Simulation summary

lanthanum indium oxide (La<sub>3</sub>InO<sub>6</sub>) (#36) / DFT-r2SCAN / compression modulus 119 GPa
rhombohedral Al<sub>4</sub>C<sub>3</sub>, point defect Al<sub>C</sub>, site 3a: 0 0 0 / r2SCAN with HSE06 band edges (remark: further charges may be stable) / ZPL (h⁺ capture at q = -1) 1.13 eV / Franck-Condon shift d<sub>FC</sub> for capture of a hole by a center of charge -1 0.51 eV / ⟨ħω⟩ (h⁺ capture, initial q = -1) 56 meV / lower limit of the Huang-Rhys parameter for hole capture at q = -1 9.1 / classical activation energy for non-radiative capture of a hole by the defect with charge -1 0.19 eV / PL peak position for radiative hole capture by the -1 charge state 0.62 eV
antiperovskite Sc<sub>3</sub>InN, -3.6% axial strain along [110] at fixed cross-section / DFT-HSE06 (remark: without LO-TO splitting) / maximum zone-center phonon frequency (no LO-TO splitting) 530 1/cm
Ca<sub>2</sub>Ge<sub>3</sub>O<sub>8</sub> (#12), small electron polaron / DFT-r2SCAN / self-trapping energy 0.02 eV / level depth from the CBM (E<sub>CBM</sub> − E) 1.85 eV / lattice deformation energy 1.83 eV
Cs3As5O9 (P31m), (11-20) surface, ending in As over O, from the bulk band edges / DFT-r2SCAN / E<sub>vac</sub> − E<sub>CBM</sub> 2.26 eV
B1 CaSe / DFT-HSE06 / calculated energy gap 3.00 eV [experiment: band gap = 3.85 eV]
Mg<sub>5</sub>InGa<sub>2</sub> intermetallic (#44) / DFT-r2SCAN / L* value 92 / a* value -1 / CIE 1976 b* coordinate 0.00 / C* 1
tetragonal Zn<sub>3</sub>P<sub>2</sub>(001) covered by tetragonal SrO<sub>2</sub>(001) / r2SCAN+rVV10 with HSE06 band edges / valence-band edge of the film above that of the substrate -3.68 eV / conduction-band edge of the film above that of the substrate -0.145 eV